compound  space group  functional  remark  result  measured
NiPd6Au2  Fmmm  r²SCAN  -  convex hull distance ΔE_hull 33 meV per atom; cohesive energy per atom 4.04 eV per atom; DOS at the Fermi level 0.82 per eV per atom; bare electronic specific heat coefficient γ 17.37 mJ/(mol K²); crystallographic density D_x 13.28 g/cc; ΔH_f (incl. SOC) -0.033 eV per atom  -
Ti₃Cu  P4/mmm, No. 123  PET-OMAD-S (machine-learned potential)  -  lowest Γ-point phonon frequency excluding acoustic modes (imaginary reported as negative) 131.3 cm^-1; linear CTE α_avg (300 K) 18.72 10⁻⁶/K; average Grüneisen parameter at 300 K 2.407; isobaric heat capacity at 300 K 97.60 J/(mol K); S(298.15 K) 129.48 J/(mol K)  -
Cu₂TiP₂  P3̄m1, No. 164  PET-OMAD-S (machine-learned potential)  -  lowest Γ-point phonon frequency excluding acoustic modes (imaginary reported as negative) 115.1 cm^-1; linear CTE α_avg (300 K) 13.93 10⁻⁶/K; average Grüneisen parameter at 300 K 2.238; isobaric heat capacity at 300 K 115.35 J/(mol K); S(298.15 K) 145.80 J/(mol K)  -
SrRuO₃ (SRO)  Pnma, No. 62  r²SCAN  -  convex hull distance ΔE_hull 0.0 meV per atom; cohesive energy per atom 5.37 eV per atom; DOS at the Fermi level 0.24 per eV per atom; bare electronic specific heat coefficient γ 2.85 mJ/(mol K²); crystallographic density D_x 6.48 g/cc  Sommerfeld coefficient = 30 mJ/(mol K²) (from 1 to 7 K, by relaxation calorimetry, on a polycrystal), density = 6.484 g/cm³ (orthorhombic)
amorphous GaSbTe (atomic ratio Ga:Sb:Te = 15:13:72)  -  r²SCAN+rVV10  a learned potential made the glass  phonon entropy at 300 K 5.83 k_B per atom; zero-point energy (ZPE) 18.7 meV per atom  -
Hf₃TiNi₆  Amm2, No. 38  PBEsol+DMFT  -  electronic specific heat coefficient 13.00 mJ/(mol K²)  -
YAu₂Ga₄  Pnma, No. 62  r²SCAN  -  convex hull distance ΔE_hull 8 meV per atom; cohesive energy per atom 3.70 eV per atom; DOS at the Fermi level 0.25 per eV per atom; bare electronic specific heat coefficient γ 4.06 mJ/(mol K²); crystallographic density D_x 9.80 g/cc; ΔH_f (incl. SOC) -0.538 eV per atom  -
CaPtO₃  Cmcm, No. 63  r²SCAN  -  vibrational contribution to the entropy at 50 K 4.0 J/(mol K); vibrational contribution to the entropy at 100 K 18.5 J/(mol K); vibrational contribution to the entropy at 200 K 55.0 J/(mol K); vibrational contribution to the entropy at 298 K 88.5 J/(mol K); vibrational contribution to the entropy at 600 K 163.0 J/(mol K); vibrational contribution to the entropy at 1000 K 223.5 J/(mol K)  -
Sr₂Pd₄Bi₃Sb  P4̄m2, No. 115  r²SCAN+rVV10  -  convex hull distance ΔE_hull 21 meV per atom; cohesive energy per atom 3.88 eV per atom; DOS at the Fermi level 0.43 per eV per atom; bare electronic specific heat coefficient γ 10.2 mJ/(mol K²); crystallographic density D_x 9.08 g/cc; ΔH_f (incl. SOC) -0.632 eV per atom  -
NiMnO₂F₂  P2/c, No. 13  r²SCAN+U  -  heat capacity at constant volume (50 K) 9.0 J/(mol K); heat capacity at constant volume (100 K) 39.0 J/(mol K); heat capacity at constant volume (200 K) 88.2 J/(mol K); heat capacity at constant volume (298 K) 113.4 J/(mol K); heat capacity at constant volume (600 K) 138.6 J/(mol K); heat capacity at constant volume (1000 K) 145.2 J/(mol K)  -
Sc₆GaP₂Se₃  C2/m, No. 12  r²SCAN  -  convex hull distance ΔE_hull 49 meV per atom; cohesive energy per atom 5.07 eV per atom; DOS at the Fermi level 0.30 per eV per atom; bare electronic specific heat coefficient γ 8.5 mJ/(mol K²); crystallographic density D_x 4.41 g/cc  -
RhCu  Pm3̄m, No. 221  PBEsol+DMFT  -  electronic specific heat coefficient 15.450 mJ/(mol K²)  -
Co₃CuGa₄  P4/mmm, No. 123  r²SCAN  -  convex hull distance ΔE_hull 43 meV per atom; cohesive energy per atom 3.82 eV per atom; DOS at the Fermi level 0.30 per eV per atom; bare electronic specific heat coefficient γ 5.68 mJ/(mol K²); crystallographic density D_x 8.96 g/cc  -
FeSe (iron selenide)  P6₃/mmc, No. 194  PBEsol+DMFT  -  electronic specific heat coefficient 41.10 mJ/(mol K²)  FeSe (P4/nmm): Sommerfeld coefficient = 5.74 mJ/(mol K²) (single crystal)
amorphous Al₂₈.₈Hf₃.₈Zr₃.₈La₁.₉O₆₁.₅  -  r²SCAN+rVV10  a learned potential made the glass  phonon entropy at 300 K 1.83 k_B per atom; zero-point energy (ZPE) 83.8 meV per atom  -
Ca₂BiVO₆  Cmc2₁, No. 36  r²SCAN  -  vibrational contribution to the entropy at 50 K 19 J/(mol K); vibrational contribution to the entropy at 100 K 62 J/(mol K); vibrational contribution to the entropy at 200 K 150 J/(mol K); vibrational contribution to the entropy at 298 K 221 J/(mol K); vibrational contribution to the entropy at 600 K 373 J/(mol K); vibrational contribution to the entropy at 1000 K 494 J/(mol K)  -
Sc₂SbP  R3̄m, No. 166  r²SCAN  -  convex hull distance ΔE_hull 35 meV per atom; cohesive energy per atom 4.87 eV per atom; DOS at the Fermi level 0.18 per eV per atom; bare electronic specific heat coefficient γ 1.68 mJ/(mol K²); crystallographic density D_x 4.61 g/cc; ΔH_f (incl. SOC) -1.373 eV per atom  -
ZrN  P63/mmc  PET-OMAD-S (machine-learned potential)  -  lowest Γ-point phonon frequency excluding acoustic modes (imaginary reported as negative) 174.0 cm^-1; linear CTE α_avg (300 K) 7.892 10⁻⁶/K; linear thermal expansion coefficient perpendicular to the c axis at 300 K 7.072 10⁻⁶/K; linear expansion coefficient α_∥c at 300 K 9.532 10⁻⁶/K; average Grüneisen parameter at 300 K 1.945; isobaric heat capacity at 300 K 39.28 J/(mol K)  ZrN (Fm-3m): linear thermal expansion coefficient = 7.2 10⁻⁶/K (mean), heat capacity = 40.4 J/(mol K) (298 K); ZrN (fcc, Fm-3m): linear thermal expansion coefficient = 7.3 10⁻⁶/K, linear thermal expansion coefficient = 7.24 10⁻⁶/K
Fe2Pd9Sb  P4/mmm  r²SCAN  -  convex hull distance ΔE_hull 26 meV per atom; cohesive energy per atom 4.29 eV per atom; DOS at the Fermi level 0.56 per eV per atom; bare electronic specific heat coefficient γ 15.8 mJ/(mol K²); crystallographic density D_x 10.98 g/cc; ΔH_f (incl. SOC) -0.218 eV per atom  -
Ti2FeCoRh2Al2  P-4m2  r²SCAN  -  convex hull distance ΔE_hull 0.0 meV per atom; cohesive energy per atom 5.39 eV per atom; DOS at the Fermi level 0.17 per eV per atom; bare electronic specific heat coefficient γ 3.20 mJ/(mol K²); crystallographic density D_x 7.43 g/cc  -
Pt₃Rh  Pm3̄m, No. 221  PBEsol+DMFT  -  electronic specific heat coefficient 20.180 mJ/(mol K²)  -
CaZnSi2N4  I-4  r²SCAN  -  vibrational contribution to the entropy at 50 K 5.6 J/(mol K); vibrational contribution to the entropy at 100 K 25.6 J/(mol K); vibrational contribution to the entropy at 200 K 72.8 J/(mol K); vibrational contribution to the entropy at 298 K 117.6 J/(mol K); vibrational contribution to the entropy at 600 K 225.6 J/(mol K); vibrational contribution to the entropy at 1000 K 319.2 J/(mol K)  -
Ag₂Zn₃Al₃  C2/m, No. 12  r²SCAN  -  convex hull distance ΔE_hull 74 meV per atom; cohesive energy per atom 2.57 eV per atom; DOS at the Fermi level 0.26 per eV per atom; bare electronic specific heat coefficient γ 4.88 mJ/(mol K²); crystallographic density D_x 6.40 g/cc  -
delafossite silver indium oxide (AgInO2)  R3̄m, No. 166  PBEsol  -  linear CTE α_avg (300 K) 6.460 10⁻⁶/K; average Grüneisen parameter at 300 K 0.980; isobaric heat capacity at 300 K 83.04 J/(mol K); S(298.15 K) 106.60 J/(mol K)  -